L10 CoPt (-1% uniaxial strain along [001]) was studied in SevenNet-l3i5 (machine-learned potential), where its atomic volume equals 13.5 Å³/atom. As measured, unstrained CoPt (P4/mmm) has a volume of 13.34 Å³/atom (diffraction).
Sr2CaBiO6 (C2/m) was studied in r2SCAN, where its electronic density of states N(E_F) with SO coupling equals 0.57 per eV per atom.
Within r2SCAN+rVV10, RbAsSe2 (C2/c) is found to have a B/G of 2.58, a longitudinal sound velocity v_L of 2.45 km s⁻¹, a shear wave velocity of 1.24 km s⁻¹, a Debye sound velocity v_D of 1.39 km s⁻¹, a Debye temperature T_D of 129 K and a theoretical minimum κ_L of 0.27 W/m·K.
Within r2SCAN+rVV10 shifted to the HSE06 gap, Ba2US6 (P42/nmc) is found to have a calculated optical absorption onset relative to E_g of 0.24 eV, a direct-transition absorption onset at α = 10 × 10⁴ cm⁻¹ of 2.48 eV, an α_dir(589 nm) of 1.0 per μm and an ideal solar cell efficiency for a 0.5 μm thick absorber with direct absorption only of 16.9 %.
MgBe4S2Se3 (Imm2) (on the lattice of CdBe4S2Se3) was studied in PBEsol, where its frequency of the lowest Γ-point optical mode (negative values denote imaginary frequencies) equals 60.47 1/cm, its average electronic part of the relative permittivity equals 5.644 and its orientationally averaged refractive index in the long-wavelength limit equals 2.376.
Within r2SCAN+rVV10, palmierite-type Ba3V2O8(0001) covered by orthorhombic LaYO3(110) is found to have a work of separation W_sep of 1.23 J m-2, a minimum atom–atom distance between film and substrate of 2.48 Å and an interface dipole of 1.43 eV.
cubic MnSe(100) contacted by trigonal Sb2Te(0001) was studied in r2SCAN+rVV10 with HSE06 band edges (remark: this method failed a lab check: a barrier's change between two metals on one substrate), where its Schottky barrier to the conduction band equals 1.78 eV and its Schottky barrier to the valence band equals 0.42 eV.
Within r2SCAN+rVV10, NaCeTe2 (R-3m) is found to have an E_hull of 0.0 meV atom⁻¹, a cohesive energy of 4.19 eV/atom, a density ρ of 5.18 g/cc and a formation energy E_f calculated with spin–orbit coupling (SOC) of -1.562 eV/atom.
Within PET-MAD-S 1.6 (machine-learned potential), NaMgBi (R-3m) is found to have a compression modulus of 28 GPa.
Na2TlMoF6 (P21/c) was studied in r2SCAN+U shifted to the HSE06 gap, where its static refractive index n(0) equals 1.63, its optical dielectric constant equals 2.64, its real refractive index (589 nm) equals 1.65, its birefringence in the long-wavelength limit equals 0.018, its optical anisotropy Δn (589 nm) equals 0.023 and its constringence equals 29.
Within r2SCAN, La2Pd3PtSn2 (P3m1) is found to have an unscreened intraband plasma energy of 4.79 eV, a lowest bare plasma energy over all polarisations of 3.63 eV, a position of the lowest plasmon resonance of 11.75 eV, a localised surface plasmon Q factor (−ε_1/ε_2) for 633 nm light of 0.06, a fraction of incident sunlight absorbed by an opaque specimen of 44 % and a light transmittance τ_v of a 10 nm layer of 47 %.
Within r2SCAN, RhPt5Zn6 (P2/m) is found to have a 4d-projected electron count per Rh site in the occupied bands of 8.8, an E_F-referenced center of mass of the occupied Rh 4d partial DOS of -2.01 eV, a 5d-projected electron count per Pt site in the occupied bands of 9.3, an E_F-referenced center of mass of the occupied Pt 5d partial DOS of -3.34 eV, a 3d-projected electron count per Zn site in the occupied bands of 10 and an E_F-referenced center of mass of the occupied Zn 3d partial DOS of -7.28 eV.